formula; symmetry; method; result; measured
CaCu2F8; I422, no. 97; r2SCAN; "energy above hull (E_hull) 75 meV atom⁻¹; crystal binding energy relative to isolated atoms 3.83 eV per atom; D_calc 3.66 g/cm3"; -
NaLa2(CO3)3F; P-6m2; r2SCAN; "energy above hull (E_hull) 0.0 meV atom⁻¹; crystal binding energy relative to isolated atoms 6.19 eV per atom; D_calc 4.26 g/cm3"; -
actinium oxyfluoride (AcOF); R-3m, no. 166; r2SCAN; "energy above hull (E_hull) 0.0 meV atom⁻¹; crystal binding energy relative to isolated atoms 6.55 eV per atom; D_calc 8.17 g/cm3; heat of formation with spin-orbit effects included -4.128 eV per atom"; AcOF (Fm-3m): density 8.28 g/cm³ (298 K)
LiAg2IBr2; Cmc21; r²SCAN+rVV10; "energy above hull (E_hull) 77 meV atom⁻¹; crystal binding energy relative to isolated atoms 2.80 eV per atom; D_calc 4.75 g/cm3; heat of formation with spin-orbit effects included -0.728 eV per atom"; -
rubidium tetrachloroaurate (RbAuCl4); C2/c, no. 15; r²SCAN+rVV10; "energy above hull (E_hull) 0.0 meV atom⁻¹; crystal binding energy relative to isolated atoms 2.83 eV per atom; D_calc 4.18 g/cm3; heat of formation with spin-orbit effects included -1.194 eV per atom"; density 3.95 g/cm³, formation enthalpy -614 kJ/mol (isoperibol solution calorimetry)
Rb2CdPaSe4; P2/m, no. 10; r²SCAN+rVV10; "energy above hull (E_hull) 30 meV atom⁻¹; crystal binding energy relative to isolated atoms 3.96 eV per atom; D_calc 5.67 g/cm3; heat of formation with spin-orbit effects included -1.375 eV per atom"; -
Sr2InVO6; Fm-3m; r2SCAN; "energy above hull (E_hull) 129 meV atom⁻¹; crystal binding energy relative to isolated atoms 5.46 eV per atom; D_calc 5.75 g/cm3"; -
K2PaNp2Se6; C2/m, no. 12; r²SCAN+rVV10; "energy above hull (E_hull) 23 meV atom⁻¹; crystal binding energy relative to isolated atoms 4.91 eV per atom; D_calc 5.83 g/cm3; heat of formation with spin-orbit effects included -1.712 eV per atom"; -